Simulation summary

| crystal | space group | system | functional | result | lab value |
|---|---|---|---|---|---|
| As₅GeReW₃ | Cm | - | r²SCAN | enthalpy of formation -0.10 eV per atom | - |
| AlN₄Sc₃ | I4/mmm | biaxially strained by -0.5% in the (001) plane | MACE-MPA-0 (machine-learned potential) | strain-induced change in total energy 0.711 meV/atom; average in-plane normal stress (+ tensile, − compressive) -2.140 GPa | - |
| In₈Sr | I4/mmm | - | r²SCAN | volume 27.4 Å3/atom | - |
| CsCl-type TbTe | - | - | GGA-PBE | volumetric mass density 8.72 g/cm3; electronic density of states at the Fermi level N(EF) 0.67 per eV per atom | - |
| Br₄SW | I4 | - | r²SCAN+rVV10 | volume 30.4 Å3/atom | Br4SW (P21/c): volume 29.21 Å³/atom (diffraction) |
| RbRhSb | P4/nmm | - | GGA-PBE | volumetric mass density 4.88 g/cm3; energy relative to competing phases 11 meV/atom; cohesive energy 3.46 eV per atom; electronic density of states at the Fermi level N(EF) 0.61 per eV per atom | - |
| O₂RbTl | R-3m | - | HSE | enthalpy of formation -0.90 eV per atom | - |
| ZrWAlC | P63mc | - | GGA-PBE | electronic DOS in a window of about ±0.2 eV centered on the Fermi energy 0.472 states/eV per atom | - |
| NaCl-type AgCl | - | - | GGA-PBEsol | longitudinal wave velocity of the polycrystalline aggregate 3.385 km/s; shear sound speed (polycrystalline) 1.146 km/s; θD^el 142.5 K | longitudinal speed of sound 3.132 km/s (rock salt, 293 K, Hill average of single-crystal constants, ultrasonic pulse), transverse speed of sound 1.194 km/s (rock salt, 295 K, Hill average of single-crystal elastic constants, ultrasonic pulse), Debye temperature 180 K |
| matlockite ClFPb | - | - | PET-OMAD-S (machine-learned potential) | volume 19.9 Å3/atom | volume 20.40 Å³/atom (diffraction) |
| F₄S₄Sb₂Si | C2 | - | r²SCAN+rVV10 with independent particles and HSE06's gap | ion-clamped dielectric constant within the independent-particle approximation (IPA) 5.51; polarization anisotropy of the absorption onset 0.70 eV; theoretical maximum solar cell efficiency for a film 500 nm thick 4.2 %; α at λ = 589 nm 0.00 per μm | - |
| BNb₂O₁₄P₃ | P1 | pH: 7 | a Pourbaix diagram (r²SCAN, with tabulated energies of ions and oxides) | Gibbs free energy relative to the stable Pourbaix phases at 1.23 V and pH 7 0.18 eV per atom; proportion of atoms other than O and H forming aqueous or gaseous species at 1.23 V and pH 7 67 % | - |